[r²SCAN] ZrCdN₂ (I4₁/amd): average volume per atom = 13.0 Å³/atom
[r²SCAN] PdMg₄Ba (Pmma): average volume per atom = 26.5 Å³/atom
[r²SCAN] Au₃AgCa₂Ge₂S₄Se₄ (P2): average volume per atom = 25.3 Å³/atom
[r2SCAN+U] orthorhombic VCaO₃ (Pnma): average volume per atom = 10.8 Å³/atom
[r2SCAN+rVV10] Ga2S5 (C2/m): average volume per atom = 21.3 Å³/atom
[r²SCAN] Ga₂Rh₂Sr (I4/mmm): average volume per atom = 19.2 Å³/atom
[r2SCAN+rVV10] InNi₂PdSb (P3m1), at a pressure of 7.5 GPa: average volume per atom = 15.4 Å³/atom
[r²SCAN] Cd₂ZnMgTe₄ (Cm): average volume per atom = 33.1 Å³/atom
[r²SCAN] Ta₂Pr₅O₁₂ (C2/m): average volume per atom = 15.3 Å³/atom
[PBEsol] Ti2W4MnCo (P-4m2), 1 + 1 superlattice: average volume per atom = 14.3 Å³/atom
[r²SCAN] ZnGe(PO4)2 (C2/m): average volume per atom = 10.7 Å³/atom
[PBEsol] Cu₄Zn₄As₃P (I4mm): average volume per atom = 14.8 Å³/atom
[r2SCAN+rVV10] AlYSe₃ (Pm): average volume per atom = 27.7 Å³/atom
[HSE06] InBiBa₂Se₅ (Cmc2₁): average volume per atom = 30.9 Å³/atom [lab value: volume = 30.29 Å³/atom (293 K, diffraction)]
[HSE12] Ru7Co (Fm-3m), -1.6% biaxial strain in the (001) plane: average volume per atom = 12.6 Å³/atom
[r²SCAN] Cd₆S₂Se₃Te (Cm), biaxial ε∥ = +0.8%, (001) plane: average volume per atom = 28.8 Å³/atom
[optPBE-vdW] GaGePb (R3̄m): average volume per atom = 29.8 Å³/atom
[r²SCAN] LaK₃O₃ (Imma): average volume per atom = 22.1 Å³/atom
[PBEsol] V2IrC (R3m): average volume per atom = 11.2 Å³/atom
[r2SCAN+U] Pu₂ULaO₈ (Pmmm): average volume per atom = 13.6 Å³/atom
[r2SCAN+D3(BJ)] InSbS₃ (Cmc2₁), under uniaxial strain of -2.4% in the [010] direction: average volume per atom = 23.2 Å³/atom
[r2SCAN+rVV10] CrCuRbTe₂S (P2₁/m): average volume per atom = 25.7 Å³/atom
[OFR2] Pb (Pm-3n): average volume per atom = 30.7 Å³/atom [lab value: Pb (Fm-3m): volume = 30.33 Å³/atom (diffraction)]
[r²SCAN] Rh₂Fe₅Mn (Pn3̄m): average volume per atom = 12.9 Å³/atom